Q: What does r2SCAN give for In3Ir in #62 (at 600 K) (remark: metallic, and in good metals electrons carry most of the heat; the lattice part leaves out scattering by electrons, so may be too high)?
A: The lattice thermal conductivity (a) is 1.1 W/(m K), the lattice thermal conductivity (b) is 1.3 W/(m K) and the lattice thermal conductivity (c) is 0.97 W/(m K).

Task: estimate the r2SCAN result for AgCaSi2 in #63.
Answer: mean Bader charge (Ca) 1.40 e, mean Bader charge (Ag) -0.36 e and mean Bader charge (Si) -0.52 e

Task: estimate the r²SCAN+rVV10 result for AsS5F in #1.
Answer: mean electron effective mass 0.73 m_e

Q: What does r²SCAN+rVV10 give for CdC2O2N2H6I2 in P-1?
A: The highest phonon frequency is 3583 cm-1 and the highest longitudinal phonon frequency at gamma is 3583 cm-1.

Task: estimate the r²SCAN+U+rVV10 result for manganese(IV) sulfate in #12.
Answer: energy above hull 63 meV/atom and density 3.02 g/cm³

Measurements on Cr2S3 (phase not stated) find a thermal conductivity of 2.43 W/(m K).
Task: estimate the r2SCAN result for trigonal chromium sesquisulfide (at 300 K).
Answer: lattice thermal conductivity (a) 15 W/(m K), lattice thermal conductivity (b) 15 W/(m K) and lattice thermal conductivity (c) 10 W/(m K)

Q: What does r²SCAN+rVV10 shifted to the HSE06 gap give for C16H48Si8 in #2?
A: The onset of direct absorption at 1 per μm is 4.97 eV, the theoretical onset above band gap is 0.54 eV, the onset of direct absorption at 10 per μm is 5.21 eV, the direct absorption at 589 nm is 0.00 per μm and the efficiency of an ideal solar cell 0.5 μm thick by direct absorption is 0.0 %.

Experimentally, CaSe (Fm-3m) has a band gap of 3.85 eV (NaCl type, single crystal, 2 K, indirect, X conduction band to Gamma valence band).
Task: estimate the QSGW result for rock-salt CaSe in Fm-3m (on the r2SCAN+rVV10 structure).
Answer: theoretical band gap 4.53 eV

Q: What does r2SCAN give for NbAl2LiO6 in #146?
A: The net magnetic moment is 0.00 μB/atom.

Q: What does r2SCAN give for ordered Na2Ba0.25Sr0.75 in #156?
A: The field gradient Vzz (Ba) is -0.25 ×10²¹ V/m², the field gradient's asymmetry (Ba) is 0.00, the quadrupole coupling size (Ba) is 1.41 MHz and the highest NQR line (Ba) is 0.704 MHz.

Q: What does r²SCAN+U+rVV10 give for KMgTiCl6 in C2/c?
A: The mean phonon frequency (K) is 113 cm-1, the mean phonon frequency (Mg) is 238 cm-1, the mean phonon frequency (Ti) is 228 cm-1 and the mean phonon frequency (Cl) is 166 cm-1.

Q: What does r2SCAN give for ZnRu5Zr2B2 in #127?
A: The unscreened plasma energy of free electrons is 3.51 eV, the least unscreened plasma energy over polarisations is 2.91 eV, the lowest plasmon is 14.58 eV, the sunlight absorbed by an opaque piece is 45 %, the daylight through a 10 nm film is 24 % and the width of hyperbolic range is 0.00 eV.

Q: What does r2SCAN give for CsZnP in P-6m2 (-2.4% uniaxial strain along [1-100], other dimensions held) (remark: doubtful)?
A: The hole mass (harmonic mean over directions) is 0.277 m_e.

Q: What does r²SCAN+rVV10 give for FrN3H8 in #20?
A: The electron density of states mass is 0.41 m_e, the effective density of conduction states at 300 K is 6.5e+18 per cm³, the distance to the next conduction band is 2.08 eV, the hole mass is 7.3 m_e, the hole density of states mass is 10 m_e and the effective density of valence states at 300 K is 8.2e+20 per cm³.

Task: estimate the r2SCAN result for RhNiAs4 in #14.
Answer: theoretical band gap 0.00 eV

Experiment gives MgIn2S4 (Fd-3m) a volume of 21.80 Å³/atom (diffraction).
Task: estimate the r2SCAN result for MgIn2S4 in Fd-3m.
Answer: volume 22.5 Å³/atom

Task: estimate the r²SCAN+rVV10 with HSE06 band edges result for a film of Pd2B (110) on HgCdO2 (100) (remark: this method failed a lab check: a barrier's change between two metals on one substrate).
Answer: electron barrier 0.09 eV and hole barrier 1.76 eV

Task: estimate the r²SCAN+U+rVV10 result for Ge2VF8 in #2.
Answer: mean spins with what they induce (V) 1 μB

Task: estimate the PET-OMat-S (machine-learned potential) result for NiIrW2 in #25 (-1.5% uniaxial strain along [100]).
Answer: lowest optical phonon at the zone centre (negative if imaginary) 74.27 cm⁻¹

Task: estimate the r²SCAN+rVV10 with HSE06 band edges result for a film of NbB2 (0001) on CaSO4 (001) (remark: this method failed a lab check: a barrier's change between two metals on one substrate).
Answer: electron barrier 3.10 eV and hole barrier 5.12 eV

Task: estimate the r2SCAN result for amorphous Si76B24 oxynitride with 8% N (remark: a learned potential made the glass).
Answer: static dielectric constant 3.76

Q: What does r²SCAN+rVV10 give for demicheleite-(Br) (bismuth sulfobromide)?
A: The distance to the next valence band is 0.00 eV.

Q: What does r2SCAN give for Rh4MgLa2As3 in #115?
A: The bulk modulus is 130 GPa.

Q: What does PBEsol give for InGaAl2SbAs3 in Cm?
A: The formation energy is -0.10 eV/atom.